We ran r2SCAN on Zr$_{4}$CN$_{3}$ [No. 166] (shear strain of +4.5% between the [0001] and [1-100] directions) (remark: without LO-TO splitting) and found that its top zone-centre optical mode is 615 1/cm.
When C$_{2}$H$_{6}$ClN$_{5}$ [No. 19] is calculated with r²SCAN+rVV10, the m*$_{DOS}$ (electrons) is 8.3 m_0, the N$_{c}$ at 300 K is 6e+20 cm⁻³, the CB1–CB2 separation is 0.00 eV, the effective mass (holes) is 10 m_0, the hole DOS mass m$_{dh}$ is 9.8 m_0 and the valence band effective density of states N$_{v}$ at 300 K is 7.7e+20 cm⁻³.
We ran r2SCAN on RaZnAsF [No. 129] (T/K = 300) and found that its median mean free path of heat carriers is 20 nm, its thermal-conductivity-weighted median phonon group velocity is 1.7 km/s and its median τ$_{ph}$ (heat carriers) is 13 ps.
When BaIn$_{6}$Sn$_{2}$ [No. 123] is calculated with r2SCAN, the bulk elastic modulus is 37 GPa.
We ran HSE06 on BaP$_{3}$ [No. 14] and found that its mean interatomic distance between phosphorus and its 2 nearest neighbouring atoms is 2.193 Å.
When Ta2PtSe6 [C2/m] is calculated with r²SCAN+rVV10, the ΔH$_{f}$ is -0.78 eV per atom.
We ran r²SCAN+rVV10 on the (0 0 1) face of Ag$_{3}$Hg$_{2}$In$_{3}$Te$_{8}$ [No. 81] (half a layer of Hg termination above 2 Te) and found that its γ$_{avg}$ is 0.24 J/m2 and its directionally averaged mean tensile surface stress f is 0.3 N/m.
We ran r²SCAN with spin–orbit coupling on n-type carriers in CuGaSeS [No. 9] and found that its Seebeck coefficient at 600 K and a carrier concentration of 1e+18 cm⁻³ is -331 μV/K, its Seebeck coefficient at 600 K and a carrier concentration of 1e+19 cm⁻³ is -154 μV/K and its Seebeck coefficient at 600 K and a carrier concentration of 1e+20 cm⁻³ is -51 μV/K.
When SnGeTe2 [R3m] is calculated with r²SCAN+rVV10, the Te 5s orbital occupancy per atom is 1.8, the occupied Te 5s band centre relative to the VBM is -11.72 eV, the Te 5p orbital occupancy per atom is 4.2 and the occupied Te 5p band centre relative to the VBM is -3.30 eV.
We ran r²SCAN+rVV10 on Ba2(ClO2)4·7H2O [C2/c] and found that its hull distance is 135 meV/atom, its cohesive energy of the solid is 3.48 eV per atom and its density is 2.92 g/cc.
When TaCrNi [No. 38] is calculated with r2SCAN, the volume per atom is 13.4 A^3/atom.
We ran LDA on a freestanding sheet of WSSe (remark: doubtful) and found that its electron affinity (EA) is 4.20 eV.
When Sn(100) on top of NiGe(111) is calculated with r²SCAN+rVV10, the interfacial work of separation is 1.33 J/m2, the interfacial work of adhesion (bounded above by 2γ of the metal) is 1.19 J/m2, the Young's contact angle is 0 ° and the interfacial distance is 1.93 Å.
When Hf$_{3}$CSb [No. 63] is calculated with MACE-MPA-0 (machine-learned potential), the volume per atom is 18.0 A^3/atom.
We ran r²SCAN+rVV10 on glassy SiLaTiBO$_{x}$ (Si:La:Ti:B = 55:30:10:5) (remark: a learned potential made the glass) and found that its mean Born effective charge of boron is 2.27 e, its mean Born effective charge of lanthanum is 4.02 e, its mean Born effective charge of oxygen is -1.95 e, its mean Born effective charge of silicon is 3.33 e and its mean Born effective charge of titanium is 3.99 e.
We ran r2SCAN on Zr$_{5}$Zn$_{2}$ [No. 15] and found that its average volume of zirconium atoms by Bader partitioning is 20.0 Å³ and its average volume of zinc atoms by Bader partitioning is 21.8 Å³.
We ran r²SCAN+rVV10 on AuTe2Cl [Cmcm] and found that its volume per atom is 26.7 A^3/atom. As measured, it has a volume of 26.16 Å³/atom (diffraction).
When La$_{6}$InSb [No. 123] is calculated with r2SCAN, the product of resistivity and electron mean free path along the least favourable axis is 18.3 ×10⁻¹⁶ Ω m² and the spin polarization of the current is 10 %.
When C$_{3}$H$_{5}$NSe$_{2}$ [No. 2] is calculated with DD-RSH-CAM, the calculated smallest direct gap is 4.989 eV.
When La$_{2}$Ir$_{4}$Ge$_{3}$As [No. 115] is calculated with r2SCAN, the As 4p orbital occupancy per atom is 3.4 and the band center ε_4p − E$_{F}$ of occupied As states is -4.61 eV.
When Pd7InAs2Te2 [I4/mmm] is calculated with r2SCAN, the unscreened free-carrier plasma energy ħω_p is 4.84 eV, the lowest bare plasma energy over all polarisations is 2.02 eV, the lowest plasmon energy ħω_pl is 15.00 eV, the negative of the ratio of the real to the imaginary part of the permittivity at 633 nm is 0.58, the solar absorptance of an opaque sample is 31 % and the VLT (10 nm film) is 23 %.
We ran r²SCAN+rVV10 on Sr$_{2}$AlNbO$_{6}$ [No. 123] and found that its volume per atom is 11.9 A^3/atom.
When La$_{3}$Pd$_{3}$In$_{2}$Sn [No. 38] is calculated with r2SCAN, the volume per atom is 24.1 A^3/atom.
When Na$_{3}$AlP$_{2}$ [No. 72] is calculated with strained cells' levels (r²SCAN, without spin-orbit coupling), the deformation potential constant for holes is 1.4 eV.